| Compound | Space group | System | Method | Result | lab value |
|---|---|---|---|---|---|
| tetragonal SrWO4 | - | - | PBEsol | average linear CTE at 300 K 11.81 ppm/K; Grüneisen coefficient at a temperature of 300 K 1.143; constant-pressure heat capacity at 300 K 116.64 J/(mol K); standard entropy at 298.15 K 141.84 J/(mol K) | linear thermal expansion coefficient 5.86 10⁻⁶/K (scheelite, in the basal plane, 303 K, X-ray powder diffraction), heat capacity 31.413 cal/(mol K) (298 K), standard entropy 138 J/(mol K) (tetragonal, 298 K) |
| HfTi2N3 | I4/mmm, No. 139 | - | PBEsol | softest optical mode frequency at q = 0 (negative if unstable) 162.6 cm^-1; average linear CTE at 300 K 6.308 ppm/K; Grüneisen coefficient at a temperature of 300 K 1.726; constant-pressure heat capacity at 300 K 115.56 J/(mol K); standard entropy at 298.15 K 107.88 J/(mol K) | - |
| ordered Mg0.5Cd0.5Se | P3m1, No. 156 | - | PBEsol | softest optical mode frequency at q = 0 (negative if unstable) 41.81 cm^-1; average linear CTE at 300 K 3.599 ppm/K; α⊥c(300 K) 4.528 ppm/K; αc at 300 K 1.743 ppm/K; Grüneisen coefficient at a temperature of 300 K 0.373; constant-pressure heat capacity at 300 K 47.16 J/(mol K) | - |
| ordered Mg0.75Zn0.25Se | I-42m, No. 121 | - | a learned potential, harmonic, at constant volume, on a structure that the potential relaxed and DFT didn't | harmonic vibrational heat capacity at T = 298 K using a machine-learning force field (MLFF) 46.0 J/(mol K) | - |
| LaCeTeF4 | P6_3mc, No. 186 | - | a learned potential, quasi-harmonic to first order, at constant pressure, on a structure that the potential relaxed and DFT didn't | constant-pressure heat capacity at 300 K from a machine-learning potential 161.7 J/(mol K) | - |
| tetragonal TlInSe2 | - | temperature: 300 | self-consistent phonons (a learned potential corrected by PBEsol, on DFT's structure as the potential relaxed it when warm) | vibrational free energy at 300 K (SCPH, PBEsol-corrected ML potential) -72.8 meV/atom; vibrational entropy at 300 K (SCPH, PBEsol-corrected ML potential) 195.2 J/(mol K); dynamical stabilization temperature (SCPH, PBEsol-corrected potential) 0.0 K | - |
| AlB2-type NbB2 | P6/mmm | - | PET-OMAD-S (machine-learned potential) | softest optical mode frequency at q = 0 (negative if unstable) 402.6 cm^-1; average linear CTE at 300 K 8.094 ppm/K; α⊥c(300 K) -4.020 ppm/K; αc at 300 K 32.32 ppm/K; Grüneisen coefficient at a temperature of 300 K 2.009; constant-pressure heat capacity at 300 K 50.61 J/(mol K) | linear thermal expansion coefficient 8 10⁻⁶/K, linear thermal expansion coefficient 5.51 10⁻⁶/K (polycrystal, in the basal plane, 298 to 1023 K, high-temperature X-ray diffraction), linear thermal expansion coefficient 8.5 10⁻⁶/K (powder, along c, 300 K, high-temperature X-ray diffraction), heat capacity 48 J/(mol K) (hexagonal) |
| dolomite-type BaTi(BO3)2 | R-3, No. 148 | - | PBEsol, harmonic | ratio of upper to lower edge frequency of the lowest phonon band gap (PBEsol, 1 if no gap) 1.16; PBEsol zero-point energy 92.0 meV/atom; vibrational contribution to the entropy at T = 298 K from DFT-PBEsol 184 J/(mol K) | - |
| CsPd2H | Fd-3m, No. 227 | - | PBEsol, harmonic, at constant volume | isochoric heat capacity at T = 298 K from harmonic lattice dynamics (DFT-PBEsol) 77.6 J/(mol K) | - |
| RuRhSb2 | Pmc2_1, No. 26 | element: Sb | r²SCAN+rVV10, harmonic | r2SCAN ratio of the top to the bottom of the first phonon gap (1 if gapless) 1; zero-point energy (r2SCAN) 29.7 meV/atom; r²SCAN-calculated S_vib at 298 K 134.8 J/(mol K); Sb phonon band center from r2SCAN 156 cm^-1; r²SCAN average force constant of antimony 193 N/m; one-dimensional root-mean-square displacement of antimony at 0 K from r2SCAN 0.032 angstrom | - |
| LiMgPtSi | F-43m, No. 216 | element: Pt | PBEsol, harmonic | ratio of upper to lower edge frequency of the lowest phonon band gap (PBEsol, 1 if no gap) 1.46; PBEsol zero-point energy 44.8 meV/atom; vibrational contribution to the entropy at T = 298 K from DFT-PBEsol 110.8 J/(mol K); phonon band centre of the Pt sublattice (DFT-PBEsol) 81 cm^-1; PBEsol ⟨F⟩ of Pt 101 N/m; Pt RMS thermal displacement per Cartesian direction at 0 K from PBEsol 0.0358 angstrom | - |
| CuGaGe2P4 | I-4, No. 82 | - | PBEsol, quasi-harmonic to first order, at constant pressure, with the electrons' part, if any | constant-pressure heat capacity at 300 K calculated with PBEsol 175.2 J/(mol K) | - |
| AlB2-type HfB2 | P6/mmm | - | PBEsol | softest optical mode frequency at q = 0 (negative if unstable) 451.3 cm^-1; average linear CTE at 300 K 4.694 ppm/K; α⊥c(300 K) 3.944 ppm/K; αc at 300 K 6.194 ppm/K; Grüneisen coefficient at a temperature of 300 K 1.367; constant-pressure heat capacity at 300 K 48.30 J/(mol K) | linear thermal expansion coefficient 5.5 10⁻⁶/K (ceramic, mean up to the given temperature), linear thermal expansion coefficient 6.39 10⁻⁶/K (polycrystal, in the basal plane, 298 to 1023 K, high-temperature X-ray diffraction), linear thermal expansion coefficient 6 10⁻⁶/K (along c, 300 K, high-temperature X-ray powder diffraction), heat capacity 49.44 J/(mol K) (295.76 K, zone-refined sample) |
| face-centered cubic Ti | - | - | PBEsol | average linear CTE at 300 K 8.010 ppm/K; Grüneisen coefficient at a temperature of 300 K 1.110; constant-pressure heat capacity at 300 K 25.05 J/(mol K); standard entropy at 298.15 K 34.75 J/(mol K) | Ti (P63/mmc): Grüneisen parameter 1.18, standard entropy 30.31 J/(mol K) (298 K); Ti (hcp, P63/mmc): heat capacity 25.2 J/(mol K); Ti (α, P63/mmc): linear thermal expansion coefficient 8.41 10⁻⁶/K (273 to 373 K) |
| YAu2Si2 | I4/mmm | element: Au | PBEsol, harmonic, at constant volume | isochoric heat capacity at T = 298 K from harmonic lattice dynamics (DFT-PBEsol) 115.5 J/(mol K) | - |
| RbSn3SbTe5 | Cm, No. 8 | temperature: 300 | PET-OMAD, anharmonic (SCPH), at 300 K (on a structure that the potential relaxed and DFT didn't) | volume at 300 K from SCPH with a machine-learned potential 33.91 Å³/atom; lattice vibrational entropy at T = 300 K (SCPH, ML force field) 519 J/(mol K) | - |
| alpha-KHF2 | I4/mcm, No. 140 | - | PET-OMAD-S (machine-learned potential) | standard entropy at 298.15 K 105.32 J/(mol K) | standard entropy 104.3 J/(mol K) (298 K) |
| Ta5Sb4 | I4/m, No. 87 | - | PET-OMAD, quasi-harmonic to first order, at constant pressure (on a structure that the potential relaxed and DFT didn't) | constant-pressure heat capacity at 300 K from a machine-learning potential 217.8 J/(mol K) | - |
| K3Sb | P6_3/mmc, No. 194 | - | PET-OMAD-S (machine-learned potential) | standard entropy at 298.15 K 205.40 J/(mol K) | - |
| YAg2Zn3 | P6/mmm, No. 191 | element: Y | PET-MAD, harmonic, at constant volume, on a structure that the potential relaxed and DFT didn't | harmonic vibrational heat capacity at T = 298 K using a machine-learning force field (MLFF) 144.6 J/(mol K) | - |
| rutile MgF2 | P42/mnm | - | PBEsol | average linear CTE at 300 K 10.02 ppm/K; Grüneisen coefficient at a temperature of 300 K 0.984; constant-pressure heat capacity at 300 K 61.26 J/(mol K); standard entropy at 298.15 K 56.76 J/(mol K) | linear thermal expansion coefficient 11 10⁻⁶/K (300 K), Grüneisen parameter 1.22, heat capacity 61.6 J/(mol K) (298 K), standard entropy 57.2 J/(mol K) (rutile, 298 K) |
| Heusler PrCu2In | - | - | PBEsol, harmonic | ratio of upper to lower edge frequency of the lowest phonon band gap (PBEsol, 1 if no gap) 1.15; PBEsol zero-point energy 20.1 meV/atom; vibrational contribution to the entropy at T = 298 K from DFT-PBEsol 173.2 J/(mol K) | - |
| B19 WIr | - | - | PET-OMAD-S (machine-learned potential) | softest optical mode frequency at q = 0 (negative if unstable) 84.39 cm^-1; average linear CTE at 300 K 5.679 ppm/K; Grüneisen coefficient at a temperature of 300 K 2.106; constant-pressure heat capacity at 300 K 48.32 J/(mol K); standard entropy at 298.15 K 70.14 J/(mol K) | - |
| LaSi2 | P6/mmm, No. 191 | - | r²SCAN with the coupling to phonons | linear specific heat coefficient at the r2SCAN level 10.48 mJ/(mol K²) | LaSi2 (ThSi2 type, I41/amd): Sommerfeld coefficient 6 mJ/(mol K²) (polycrystal) |